crystal; symmetry; case; experiment; method; result
Bi₂O₂Se; I4/mmm; -; volume 18.49 Å³/atom (diffraction); B3LYP; volume 19.4 Å³ per atom
film of MoC (112̄0) (P6̄m2) on MgPSe₃ (0001) (R3̄); -; -; -; r2SCAN+rVV10; "shortest distance across 1.83 Å; interface dipole -0.899 eV"
MnNiAs4; P2/m; -; -; r2SCAN meta-GGA; "field gradient Vzz (Mn) 1.86 ×10²¹ V/m²; field gradient's asymmetry (Mn) 0.56; quadrupole coupling size (Mn) 14.8 MHz; highest NQR line (Mn) 4.22 MHz; field gradient Vzz (Ni) 1.06 ×10²¹ V/m²; field gradient's asymmetry (Ni) 0.59"
La₃Sn; I4/mmm; -; La3Sn (Pm-3m): volume 33.65 Å³/atom (diffraction); BEEF-vdW; volume 32.6 Å³ per atom
ordered Sn₀.₂₅Ge₀.₇₅S₀.₅Se₀.₅; R3m; -; -; HSE06 hybrid DFT; energy of formation -0.20 eV per atom
Nb3Mo5; Im-3m; -; -; r2SCAN meta-GGA; "interband ε2 (0.5 eV) 30; interband ε2 (0.75 eV) 31; interband ε2 (1 eV) 32; interband ε2 (1.25 eV) 33; interband ε2 (1.5 eV) 32; interband ε2 (2 eV) 25"
LiGeSbTe₃; P2₁/m; -; -; the study of doping limits (r2SCAN, against HSE06's band edges); "p-type doping limit above the valence-band top 0.30 eV; n-type doping limit below the conduction-band bottom 0.918 eV"
ZrPd8Zn2; C2/m; -; -; r2SCAN meta-GGA; "nearest neighbours (Pd–Zn) 2.58 Å; nearest neighbours (Zr–Pd) 2.71 Å"
MgAl₂SnN₄; I4̄2m; -; -; r2SCAN meta-GGA; net moment 0.00 μB per atom
BiMnInO6; P-31c; -; -; r2SCAN+U; sizes of spin moments (with spin-orbit coupling, Mn) 2.59 μB
Na₃Li₂IO₆; C2/m; -; -; r2SCAN meta-GGA; "energy above hull 13 meV/atom; cohesive energy 3.59 eV/atom; density 3.64 g/cm³; formation energy with spin-orbit coupling -1.530 eV/atom"
ZrRuPtZn; Pmmm; -; -; DFT (PBEsol); energy of formation -0.66 eV per atom
SrAgSeF; P4/nmm; (101) facet, Se-terminated, with AgF beneath; -; r2SCAN meta-GGA; outer atoms move out from slab middle (Se) 0.01 Å
Li2AlH5; Cmcm; -; -; r2SCAN shifted to the HSE06 gap; "onset of direct absorption at 1 per μm 4.78 eV; calculated onset above band gap 0.72 eV; onset of direct absorption at 10 per μm 5.71 eV; direct absorption at 589 nm 0.00 per μm; efficiency of an ideal solar cell 0.5 μm thick by direct absorption 0.0 %"
Ca₃Fe₅Sn₃O₁₆; Pm; -; -; r2SCAN+U; "electrons per atom (filled shells, O 2p) 5.2; band centre from the Fermi level (filled shells, O 2p) -4.41 eV"
Ni₂Pd₃; C2/c; -; -; r2SCAN meta-GGA; shear modulus 57 GPa